We ran r2SCAN+rVV10 on a-ZrO₂–Ta₂O₅–TiO₂ (62.4 mol% ZrO₂, 15.6 mol% Ta₂O₅, 22 mol% TiO₂) (remark: a learned potential made the glass) and found that its specific heat capacity in the harmonic approximation at 100 K is 0.162 J/(g K), its specific heat capacity in the harmonic approximation at 150 K is 0.252 J/(g K), its specific heat capacity in the harmonic approximation at 200 K is 0.322 J/(g K), its specific heat capacity in the harmonic approximation at 250 K is 0.375 J/(g K), its specific heat capacity in the harmonic approximation at room temperature is 0.413 J/(g K) and its specific heat capacity in the harmonic approximation at 400 K is 0.463 J/(g K).
When EuIrZn₂ in Cmcm is calculated with r²SCAN, the largest atom-resolved magnetic moment is 6.68 μ_B, the μ_0M_s is 0.00 T, the absolute spin polarisation at the Fermi level is 0.00 % and the energy of the lowest non-ferromagnetic order relative to the ferromagnetic state is -10 meV per magnetic atom.
When SbB₂O₄F(112̄0) surface in P3₂ (F-terminated, with a half-occupied layer of O, B, BO, Sb, OF, SbB (out of SbB₂), O, O, O (out of OF) and 2 O beneath, from the bulk band edges) is calculated with HSE, the CBM depth below vacuum is 2.48 eV.
When LuCuS₂ in Pnma is calculated with r²SCAN, the EFG Vzz (Lu) is -2.01 ×10²¹ V/m², the (Vxx − Vyy)/Vzz at the Lu site is 0.87, the absolute value of the nuclear quadrupole coupling constant of lutetium is 169 MHz, the position of the highest-frequency peak in the lutetium NQR spectrum is 33.4 MHz, the EFG Vzz (Cu) is -3.24 ×10²¹ V/m² and the (Vxx − Vyy)/Vzz at the Cu site is 0.18.
When Rb₃DyBi₂Te₆ in C2/m is calculated with r2SCAN+rVV10 (remark: 4f levels left out), the E_hull is 3 meV per atom and the calculated density is 5.87 g/cm^3.
When YCo5 in P6/mmm (-2% uniaxial strain along [11-20]) is calculated with GGA-PBEsol, the magnetic moment is 1.13 μB per atom. As measured, unstrained YCo5 (P6/mmm) has a saturation moment per atom of 1.367 μB.
We ran MACE-MPA-0 (machine-learned potential) on Ti₂CoNi₃Al₆ in I4mm and found that its bulk elastic modulus is 152 GPa.
When Ce₂AuP₂O in P1̄ (at 300 K) is calculated with r²SCAN, the frequency at which the normalised accumulated lattice thermal conductivity reaches 50% is 35 1/cm and the frequency at which the normalised accumulated lattice thermal conductivity reaches 90% is 100 1/cm.
When BaFeO₄ in Pnma is calculated with r2SCAN+U, the ΔEf is -1.72 eV per atom.
We ran r²SCAN on Mg₂UTeO₈ in Cmmm and found that its computed lowest direct bandgap is 1.83 eV and its bandgap calculated with spin–orbit coupling (SOC) is 1.60 eV.
We ran r²SCAN on Gd₃Sn₇ in Cmmm and found that its normalized volume derivative of the magnetic moment, (V/M)(dM/dV) is 0.04 and its B is 61.0 GPa.
When the point defect Hᵢ in rock-salt BaS (in the growth that favours it most) is calculated with r2SCAN+rVV10 with HSE06 band edges, the E_f(q = +1, EF = E_VBM) is -0.23 eV and the E_f(q = -1, EF = E_VBM) is 3.93 eV.